Within HSE06+D3(BJ), SO3 [P21/c] (+1% biaxial strain in the (010) plane) (remark: without LO-TO splitting) is found to have a highest Γ-point phonon frequency of 1562 cm^-1.
intermetallic LaY₂Cd [P4/mmm] was studied in PET-MAD-S 1.6 (machine-learned potential) (remark: without LO-TO splitting), where its highest Γ-point phonon frequency equals 126 cm^-1.
Within rVV10, Bi₂OS₂ [P4/nmm] (+4.5% [001]/[100] shear strain) (remark: without LO-TO splitting) is found to have a highest Γ-point phonon frequency of 446 cm^-1.
As measured, unstrained PbSe (Fm-3m) has a zone-centre TO phonon of 44 cm⁻¹ (300 K). Within DFT-PBEsol, rocksalt PbSe ([111] axis strained uniaxially by -3.6%) (remark: without LO-TO splitting) is found to have a highest Γ-point phonon frequency of 66 cm^-1.
intermetallic TaPd₅ [Cmmm] (biaxial ε_∥ = +0.8%, (010) plane) was studied in DFT-HSE06 (remark: without LO-TO splitting), where its highest Γ-point phonon frequency equals 214 cm^-1.
Ba3RuO6 [C2/m] was studied in DFT-r2SCAN (remark: has imaginary modes; without LO-TO splitting), where its highest Γ-point phonon frequency equals 704 cm^-1.
strontium cerium protactinium nitride (Sr₃Ce₂PaN₆) [C2/m] was studied in DFT-r2SCAN (remark: without LO-TO splitting), where its highest Γ-point phonon frequency equals 543 cm^-1.
Within DFT-r2SCAN, Sr3V2H2O5 [Immm] (remark: without LO-TO splitting) is found to have a highest Γ-point phonon frequency of 1447 cm^-1.
Within MACE-MPA-0 (machine-learned potential), intermetallic Sr₂CdCu [R3m] (remark: without LO-TO splitting) is found to have a highest Γ-point phonon frequency of 140 cm^-1.
Within DFT-r2SCAN, LaTi2InC [P4/mmm] (on the lattice of LaTi2AlC) (remark: doubtful: the cells may be in different spin or electronic states, so their differences needn't come from the stated change; without LO-TO splitting) is found to have a highest Γ-point phonon frequency of 526 cm^-1.
Measurements on unstrained VS2 (P-3m1) find a highest zone-centre phonon of 390 cm⁻¹ (powder, 5 K, far-infrared absorption in a CsI pellet). Within HSE06+D3(BJ), 1T-VS2 [P-3m1] (+3.38% shear strain between [11-20] and [0001]) (remark: without LO-TO splitting) is found to have a highest Γ-point phonon frequency of 443 cm^-1.
La₂Pd₂AsPO₂ [P4mm] was studied in DFT-r2SCAN (remark: without LO-TO splitting), where its highest Γ-point phonon frequency equals 398 cm^-1.
intermetallic VIr₂Rh [P4/mmm] (biaxial ε_∥ = -2%, (110) plane) was studied in BEEF-vdW (remark: without LO-TO splitting), where its highest Γ-point phonon frequency equals 234 cm^-1.
stannite Cu₂ZnGeS₄ was studied in DFT-r2SCAN (remark: without LO-TO splitting), where its highest Γ-point phonon frequency equals 373 cm^-1.
Within PET-MAD-S 1.6 (machine-learned potential), AgAl₃As₂Te₂ [P4̄m2] (remark: without LO-TO splitting) is found to have a highest Γ-point phonon frequency of 370 cm^-1.
Na3LiSe2 [P-4m2] was studied in SevenNet-l3i5+D3(BJ) (machine-learned potential) (remark: without LO-TO splitting), where its highest Γ-point phonon frequency equals 273 cm^-1.
BaSr2PtO6 [P21/c] was studied in DFT-r2SCAN (remark: has imaginary modes; without LO-TO splitting), where its highest Γ-point phonon frequency equals 654 cm^-1.
intermetallic TiZrMo₄ [F4̄3m] was studied in DFT-r2SCAN (remark: without LO-TO splitting), where its highest Γ-point phonon frequency equals 340 cm^-1.
A15 V3Sn [Pm-3n] (-1% uniaxial strain along [110]) was studied in DFT-HSE06 (remark: without LO-TO splitting), where its highest Γ-point phonon frequency equals 270 cm^-1.
Within DFT-PBEsol, LaPdCuSn2 [P21/m] (remark: without LO-TO splitting) is found to have a highest Γ-point phonon frequency of 206 cm^-1.
Within MACE-MPA-0 (machine-learned potential), intermetallic TaIr₅ [Cmmm] (remark: without LO-TO splitting) is found to have a highest Γ-point phonon frequency of 175 cm^-1.
Within DFT-HSE06, Ir2PdLi3 [Cmmm] (remark: without LO-TO splitting) is found to have a highest Γ-point phonon frequency of 515 cm^-1.
Gd₂GeO₅ [Pnma] was studied in DFT-r2SCAN (remark: without LO-TO splitting), where its highest Γ-point phonon frequency equals 814 cm^-1.
Within PET-MAD-S 1.6 (machine-learned potential), Ba₂Ag₂AsBi [P6̄m2] (remark: without LO-TO splitting) is found to have a highest Γ-point phonon frequency of 151 cm^-1.
yttrium molybdenum oxide (Y₂Mo₂O₇) [I4₁/a] was studied in r2SCAN+U (remark: without LO-TO splitting), where its highest Γ-point phonon frequency equals 741 cm^-1.
Within PET-OMat-S (machine-learned potential), MgZnIn4Se8 [R3m] (remark: without LO-TO splitting) is found to have a highest Γ-point phonon frequency of 252 cm^-1.
In the lab, BiMnO3 (C2/c) shows a highest zone-centre phonon of 628 cm⁻¹ (monoclinic distorted perovskite, single crystal, 10 K, infrared reflectivity). Within rev-vdW-DF2, BiMnO3 [C2/c] (remark: without LO-TO splitting) is found to have a highest Γ-point phonon frequency of 520 cm^-1.
Ta2W2Cu [I4/mmm] was studied in DFT-PBEsol (remark: without LO-TO splitting), where its highest Γ-point phonon frequency equals 202 cm^-1.
Sb₂(SO₄)₃ [R3̄c] was studied in DFT-r2SCAN (remark: has imaginary modes; without LO-TO splitting), where its highest Γ-point phonon frequency equals 1285 cm^-1.
Within DFT-r2SCAN, TaSb₃O₈ [Pc] (remark: without LO-TO splitting) is found to have a highest Γ-point phonon frequency of 880 cm^-1.
C₆H₁₀O₃ [P3₂] (P = 8 GPa) was studied in r2SCAN+D3(BJ) (remark: without LO-TO splitting), where its highest Γ-point phonon frequency equals 3345 cm^-1.
Within r2SCAN+rVV10, rubidium mercury sulfide (Rb₆HgS₄) [P6₃mc] (remark: without LO-TO splitting) is found to have a highest Γ-point phonon frequency of 250 cm^-1.